compound, symmetry, method, remark, formation energy [eV atom⁻¹], expt.
AsCs7Te2, "P21/m, monoclinic", r²SCAN+rVV10, -, -0.9, -
Cd6Se5SnTe2, "R3m, rhombohedral", DFT (r2SCAN), -, -0.6, -
C2H7N3O2, "P-1, triclinic", vdW-DF2, doubtful: it includes the strain energy of another functional's geometry, -0.2, -
Fe17Lu2, "R-3m, rhombohedral", hybrid DFT (HSE06), doubtful: it includes the strain energy of another functional's geometry, 0.2, -
Ge2PV6, "P-62m, hexagonal", TPSS, doubtful: it includes the strain energy of another functional's geometry, -0.5, -
GaMgNiSr, "R3m, rhombohedral", DFT-LDA, -, -0.2, -
Ag2AuSbSe4, "I-4, tetragonal", r²SCAN+rVV10, -, 0.0, -
InGaO2, P21/m, DFT (r2SCAN), -, -1.7, -
FeCo4Ge, C2/m, DFT (r2SCAN), -, 0.0, -
FeO4W, "P2/c, monoclinic", DFT (r2SCAN), -, -2.0, formation enthalpy -1155 kJ/mol (298 K)
Ta6W5Ru, Immm, DFT (r2SCAN), -, -0.2, -
Mg3SnBr8, R-3m, r²SCAN+rVV10, -, -1.4, -
Mg5PtZn4, P4/mmm, DFT (r2SCAN), -, -0.2, -
Ag2BaS4Si, "I-42m, tetragonal", DFT (PBEsol), -, -0.9, -
K2MnHfSe4, P2/m, r²SCAN+rVV10, -, -1.4, -
Ge2Si5Sn, "Pmm2, orthorhombic", r²SCAN+SOC, -, 0.1, -
LaN4ScSr3, "P-1, triclinic", r²SCAN+rVV10, -, -1.2, -
MoS3Se3SnW, "Cm, monoclinic", r²SCAN+D3(BJ), -, -0.5, -
eta-carbide-type Ni2OTi4, -, hybrid DFT (HSE06), -, -1.1, -
Rb2PoCl6, I4/m, DFT (PBEsol), -, -1.4, -
BaO3Si, "P212121, orthorhombic", SevenNet-0+D3(BJ) (machine-learned potential), -, -3.1, "formation enthalpy -1628 kJ/mol (298 K, calorimetry)"
CoPt2S4, "Imma, orthorhombic", DFT (r2SCAN), -, -0.4, -
Ba2GeSb2, "P21/c, monoclinic", r²SCAN+rVV10, -, -1.0, -
cubic LaO3Ti, "Pm-3m, cubic", DFT (r2SCAN), -, -3.5, -